{"formula": "PtTiO4", "sg": "Cmmm", "case": "temperature: 300, grain: 20", "xc": "Boltzmann equation in PET-MAD, on a structure that the potential relaxed and DFT didn't", "ratio of coherences' conductivity κC to total lattice thermal conductivity at 300 K (Boltzmann equation, machine-learned force field) [%]": 2, "four-phonon scattering rate normalized to the total rate for heat-carrying phonons at 300 K (BTE with MLP force constants) [%]": 6, "κ-weighted median phonon MFP (MLIP, BTE, 300 K) [nm]": 57.6, "orientationally averaged lattice thermal conductivity κ_lat with grain-boundary scattering (d = 20 nm, T = 300 K, ML potential, BTE) [W m⁻¹ K⁻¹]": 8.74}
{"formula": "CuAu-ordered AlGaN2", "case": "(001) biaxial strain, ε = -1%", "xc": "GGA-PBE", "calculated energy gap [eV]": 2.96}
{"formula": "indium gallium antimonide InGaSb2", "sg": "P4/mmm", "xc": "GGA-PBE", "remark": "doubtful", "Fermi velocity averaged over the Fermi surface [10⁵ m/s]": 8.307}
{"formula": "CsBiSbF7", "sg": "P1", "xc": "r²SCAN", "V/N [A^3/atom]": 19.6}
{"formula": "Na2O6TeTi", "sg": "R3", "xc": "PBEsol, on the structure from HSE06", "clamped-ion dielectric permittivity within GGA-PBEsol": 3.79}
{"formula": "Pt-Cu-Al compound Pt2CuAl", "sg": "P3m1", "xc": "GGA-PBEsol", "C13 [GPa]": 132.1, "C33 [GPa]": 361.8, "C44 [GPa]": 58.97, "polarization-averaged intraband plasma energy [eV]": 5.605, "ħω_p,ab [eV]": 6.417, "intraband plasma frequency ωp (E ∥ c) [eV]": 3.451}
{"formula": "Li-La-Al compound LiLaAl", "sg": "Imma", "xc": "r²SCAN", "density [g/cm³]": 4.07, "energy relative to competing phases [meV per atom]": 50, "energy of cohesion [eV/atom]": 3.29, "D(EF) [per eV per atom]": 0.59}
{"formula": "Mn2FeF6", "sg": "P42/mnm", "xc": "r²SCAN+U", "max. AM spin splitting [eV]": 0.26, "mean altermagnetic band splitting [eV]": 0.056, "energy of the lowest non-altermagnetic order relative to the lowest altermagnetic order [meV per magnetic atom]": 6.3}
{"formula": "Na2Mg4Hg5", "sg": "Ibam", "xc": "r²SCAN", "formation enthalpy [eV/atom]": -0.21}
{"formula": "barium calcium tungsten oxide Ba2CaWO6", "sg": "I4/m", "xc": "r²SCANh", "V/N [A^3/atom]": 14.8, "experiment": "volume = 14.81 Å³/atom (diffraction)"}
{"formula": "NaTaSe2", "sg": "P63/mmc", "xc": "r²SCAN", "net magnetic moment μ [μ_B/atom]": 0.00}
{"formula": "barium copper silicide BaCuSi3", "sg": "I4mm", "xc": "r²SCAN", "V/N [A^3/atom]": 19.4}